DFT results

La2CuPtO6 (No. 12) was studied in HSE06, where its calculated minimum direct energy gap equals 2.95 eV and its calculated SOC-corrected band gap equals 2.81 eV.
Within HSE06, Fr2RbSbBr6 (No. 225) is found to have a calculated minimum direct energy gap of 3.57 eV, a calculated SOC-corrected band gap of 3.43 eV and a calculated lowest direct energy gap with spin–orbit effects of 3.43 eV.
Within r²SCAN+rVV10, Ag2InAlTe4 (No. 82) is found to have a calculated minimum direct energy gap of 1.09 eV.
Within r2SCAN, Sr3Ce2PuN6 (No. 12) is found to have a calculated minimum direct energy gap of 0.74 eV and a calculated SOC-corrected band gap of 0.63 eV.
Within HSE06, Sc2V2O7 (No. 227) is found to have a calculated minimum direct energy gap of 2.69 eV.
Within HSE06, MgZnSi2P4 (No. 82) is found to have a calculated minimum direct energy gap of 2.01 eV, a theoretical density of 2.80 g/cc and a signed distance to the hull of all other phases (positive above) of 13 meV atom⁻¹.
cesium tetratellurite (No. 122) was studied in HSE06, where its calculated minimum direct energy gap equals 3.81 eV, its calculated SOC-corrected band gap equals 3.76 eV and its calculated lowest direct energy gap with spin–orbit effects equals 3.76 eV.
Within HSE06, 1T-zirconium diselenide is found to have a calculated minimum direct energy gap of 1.80 eV, a calculated SOC-corrected band gap of 0.81 eV and a calculated lowest direct energy gap with spin–orbit effects of 1.63 eV. As measured, ZrSe2 (P-3m1) has a smallest direct gap of 1.61 eV and a band gap of 1.12 eV (single crystal, optical absorption).
alpha-thorium silicate was studied in HSE06, where its calculated minimum direct energy gap equals 7.01 eV, its calculated SOC-corrected band gap equals 6.92 eV and its calculated lowest direct energy gap with spin–orbit effects equals 7.02 eV.
Within HSE06, TlAgAu2F8 (No. 82) is found to have a calculated minimum direct energy gap of 3.04 eV, a calculated SOC-corrected band gap of 3.03 eV and a calculated lowest direct energy gap with spin–orbit effects of 3.10 eV.
Within DD-r²SCANH with spin-orbit coupling, Li2In2GeS6 (No. 9) (on the r2SCAN structure) is found to have a calculated minimum direct energy gap of 3.79 eV. Experimentally, it has a band gap of 3.45 eV.
Ba2Zn2Sb2O (No. 194) was studied in HSE06, where its calculated minimum direct energy gap equals 1.34 eV.
bismuth telluride (No. 164) was studied in HSE06, where its calculated minimum direct energy gap equals 1.02 eV, its calculated SOC-corrected band gap equals 0.12 eV and its calculated lowest direct energy gap with spin–orbit effects equals 0.13 eV. Measurements on Bi2Te3 (R-3m) find a smallest direct gap of 0.18 eV. Measurements on Bi2Te3 (rhombohedral, R-3m) find a band gap of 0.14 eV (ceramic, 300 K, FTIR optical absorption).
BaSr8As6 (No. 148) was studied in HSE06, where its calculated minimum direct energy gap equals 1.54 eV and its calculated SOC-corrected band gap equals 1.32 eV.
Within HSE06, Ag2HgSnSe2S2 (No. 5) is found to have a calculated minimum direct energy gap of 0.73 eV.
Within r2SCAN, yttrium scandium aluminum garnet (No. 230) is found to have a calculated minimum direct energy gap of 4.96 eV. In the lab, Y3Sc2Al3O12 (Ia-3d) shows a band gap of 6.0 eV (garnet, 298 K).